intermetallic YMgZn<sub>5</sub> in Pnma, no. 62 by DFT (r2SCAN) -> field gradient Vzz (Y) 0.80 ×10²¹ V/m², field gradient's asymmetry (Y) 0.12, field gradient Vzz (Mg) -0.32 ×10²¹ V/m², field gradient's asymmetry (Mg) 0.42, quadrupole coupling size (Mg) 1.52 MHz, highest NQR line (Mg) 0.442 MHz
hafnium titanium silicide Hf<sub>3</sub>TiSi<sub>4</sub> in Pm, no. 6 by DFT (r2SCAN) -> resistivity times mean free path along worst axis 36.4 ×10⁻¹⁶ Ω m²
TmMoO4Br in P-1 by r2SCAN shifted to the HSE06 gap -> refractive index at 589 nm (at 15° from b) 2.02, refractive index at 589 nm (at 20° from a) 2.10, refractive index at 589 nm (perpendicular to the ab plane) 2.14
Na<sub>2</sub>MgGeO<sub>4</sub> in Pc, no. 7 by DFT (r2SCAN) -> highest phonon frequency 817 cm-1, highest longitudinal phonon frequency at gamma 817 cm-1, mean phonon frequency 358 cm-1, Debye temperature of the mean phonon frequency 687 K, widest phonon gap 154 cm-1, zero point energy 66.6 meV/atom
scandium aluminum nitride ScAlN<sub>2</sub> in Pmc2<sub>1</sub>, no. 26, nitrogen antisite on the aluminum site by r2SCAN with HSE06 band edges -> unpaired electrons (charge +2) 0.00, unpaired electrons (charge 0) 0.00, unpaired electrons (charge -2) 0.00, unpaired electrons (charge -3) 1, unpaired electrons (charge -4) 0.00
half-Heusler HfIrBi in F-43m, no. 216 by sX-LDA -> computed band gap 0.0 eV
Na<sub>2</sub>S·5H<sub>2</sub>O in Cmcm, no. 63 by r2SCAN+rVV10 -> rms displacement along one axis at 0 K (Na) 0.070 Å, rms displacement along one axis at 0 K (O) 0.079 Å, rms displacement along one axis at 0 K (H) 0.146 Å, rms displacement along one axis at 0 K (S) 0.061 Å
intermetallic AgZnIn<sub>4</sub> in P4/mmm, no. 123 by DFT (r2SCAN) -> nearest neighbours (Zn–In) 2.83 Å, nearest neighbours (Ag–In) 2.86 Å
intermetallic HfZr<sub>2</sub> in P6/mmm, no. 191, -0.5% biaxial strain in the (0001) plane by SevenNet-l3i5 (machine-learned potential) -> lowest optical phonon at the zone centre (negative if imaginary) 35.06 cm⁻¹
InTaO4 in I41md by DFT (r2SCAN) -> bulk modulus 212 GPa; vs observed: InTaO4 (P2/c): bulk modulus 179 GPa (powder, X-ray diffraction under pressure)
LaCr<sub>2</sub>Si<sub>2</sub>C in P4/mmm, no. 123, (101) facet, terminated by half a layer of CrC over Si by DFT (r2SCAN) -> outer atoms move out from slab middle (Cr) -0.12 Å, outer atoms move out from slab middle (C) -0.07 Å
K3Hg4F12 in Im-3 by DFT (r2SCAN) -> unscreened plasma energy of free electrons 1.87 eV, lowest plasmon 1.23 eV, width of clear window above plasmon 3.02 eV, sunlight absorbed by an opaque piece 79 %, daylight through a 10 nm film 97 %, mean interband ε2 from 800 to 2500 nm 0.19